Computed values

## LaNi2Al3 in P6/mmm
r²SCAN results
volume per atom: 16.8 A^3/atom
measured: LaNi2Al3 (Cmcm): volume = 17.06 Å³/atom (diffraction)

## KAuBi in P63/mmc
r²SCAN results
maximum local magnetic moment: 0.11 Bohr magnetons
saturation magnetization: 0.04 T
abs(P(E$_F$)): 51 %
FM stabilisation energy against the most favourable competing order: 20 meV per magnetic atom

## AuTl$_5$S$_2$ in I4/mcm
r²SCAN results
density ρ: 9.83 g/cm3
energy relative to the most stable decomposition products: 57 meV/atom
E$_{coh}$: 2.75 eV atom⁻¹
D(E$_F$): 0.04 per eV per atom

## tetragonal cuprous sulfide
r²SCAN results
conduction-band density of states effective mass: 0.29 m_e
electron effective mass in the lightest direction: 0.29 m_e
maximum directional electron effective mass: 0.30 m_e
CB to CB+1 separation ΔE at the CBM k-point: 0.26 eV
DOS effective mass m$_d$* for holes: 3.88 m_e
lowest hole effective mass in any crystal direction: 1.75 m_e
measured: Cu2S (P21/c): hole mass = 1.82 m_e (2.2e+19 carriers per cm³, 300 K, undoped)

## Ta$_2$Mo$_2$CN in I$\bar{4}$m2
PBEsol results
bulk elastic modulus: 283 GPa

## GaB2N2P in I-4m2
LDA results
lowest zone-centre optic mode frequency (negative when imaginary): 227.9 cm-1

## CdZnSSe in P3m1
LDA results
computed bandgap: 1.10 eV
measured: Cd0.5Zn0.5S0.5Se0.5 (wurtzite, P63mc): band gap = 2.43 eV (film, 300 K, optical transmission)

## CdO in Fm-3m, +0.8% uniaxial strain along [111]
PBEsol results
computed bandgap: 0.00 eV
measured: CdO (Fm-3m): optical gap = 2.29 eV (polycrystal, direct, Burstein-shifted, electron concentration 0.9 to 1.6e20 cm-3, photocurrent quantum yield spectra)

## aluminum in Fm$\bar{3}$m, P = 3 GPa
PET-OMat-S (machine-learned potential) results
volume per atom: 15.9 A^3/atom
measured: Al (Fm-3m) at ambient pressure: volume = 16.60 Å³/atom (diffraction)

## NaLi(BF4)2 in C2/m
r²SCAN results
density ρ: 2.52 g/cm3
energy relative to the most stable decomposition products: 2 meV/atom
E$_{coh}$: 5.01 eV atom⁻¹

## EuMg in Cmcm
PBE results
net spin moment: 0.00 Bohr magnetons per atom

## KAg$_2$Cl$_3$ in Immm
AMSET in r2SCAN with spin-orbit coupling results
Seebeck coefficient calculated with AMSET at 300 K and a hole concentration of 10¹⁹ cm⁻³: 489 μV/K

## ordered RbBr$_{0.5}$Cl$_{0.5}$ in P4/mmm
PBEsol results
bulk elastic modulus: 15 GPa

## NaAgMoO$_4$ in C2/m
r²SCAN results
density ρ: 4.65 g/cm3
energy relative to the most stable decomposition products: 10 meV/atom
E$_{coh}$: 4.76 eV atom⁻¹

## ZrSnSSe$_3$, sheet
LDA results
computed bandgap: 0.00 eV

## Na$_2$PdH$_6$ in Fm$\bar{3}$m
r²SCAN results
q$_{Bader}$(H): -0.30 e

## CdPbSnSe$_3$ in P3m1
PET-OMAD-S (machine-learned potential) results
bulk elastic modulus: 55 GPa

## sodium tantalum chloride in P4$_2$/m
r2SCAN+rVV10 results
net spin moment: 0.00 Bohr magnetons per atom

## RbNbB$_2$O$_6$ in Pmn2$_1$
HSE06 results
heat of formation: -2.60 eV atom⁻¹

## TlInCl$_2$ in R$\bar{3}$m
r²SCAN results
r2SCAN electronic dielectric constant: 4.75

## RuPb$_2$H$_6$ in Fm$\bar{3}$m
r2SCANh results
computed minimum direct energy gap: 2.22 eV
density ρ: 8.24 g/cm3

## zinc-blende aluminum arsenide in F$\bar{4}$3m, (110) in-plane biaxial strain of +1.5%, no out-of-plane cell relaxation
HSE03 results
computed bandgap: 1.91 eV
measured: unstrained AlAs (F-43m): band gap = 2.16 eV (approximate)

## Cs$_2$P$_4$O$_{11}$ in C2
DD-r2SCANH with spin-orbit coupling results
computed bandgap: 9.89 eV

## Mn$_2$Ni$_3$Ge in I4/mmm
PBE results
computed bandgap: 0.00 eV